Calculated properties

With r2SCAN+rVV10 shifted to the HSE06 gap, we obtain for SmOBr [P4/nmm] a n∞ of 2.03, an optical dielectric constant of 4.12, an index of refraction at 589 nm of 2.07, a birefringence Δn at long wavelengths of 0.077, a birefringence Δn at 589 nm of 0.081 and an Abbe number Vd of 36.
Calculations on FeH2Br5 [P21/m] with r2SCAN+U+rVV10 yield an E_hull of 71 meV per atom and a density of 3.26 g/cm^3.
With DFT-r2SCAN, we obtain for Cs2Cu3ZrF12 [P21/m] a me* along b of 2.8 m_e.
Calculations on CaAg2BiSb [P4/nmm] with r2SCAN+rVV10 yield a 3d-projected local density of states at the Fermi level per eV per calcium atom of 0.099, a 4d-projected local density of states at the Fermi level per eV per silver atom of 0.045, a 6s-projected local density of states at the Fermi level per eV per bismuth atom of 0.053, a 6p-projected local density of states at the Fermi level per eV per bismuth atom of 0.46, a 5s-projected local density of states at the Fermi level per eV per antimony atom of 0.008 and a 5p-projected local density of states at the Fermi level per eV per antimony atom of 0.26.
Calculations on Sr3Ga2SbO9 [P-3m1] with DFT-r2SCAN yield a calculated energy band gap of 0.00 eV.
Calculations on NbCoAs [Pnma] with DFT-r2SCAN yield a saturation magnetization of 0.23 T and a P(EF) of 6 %.
Calculations on delafossite-type NdCuO2 with DFT-HSE06 (remark: 4f levels left out) yield a calculated energy band gap of 3.78 eV. Experimentally, NdCuO2 (R-3m) has an optical gap of 3.14 eV (powder).
Calculations on PbPtWO6 [P312] with DFT (LDA) yield an elastic Debye temperature θD of 295.5 K.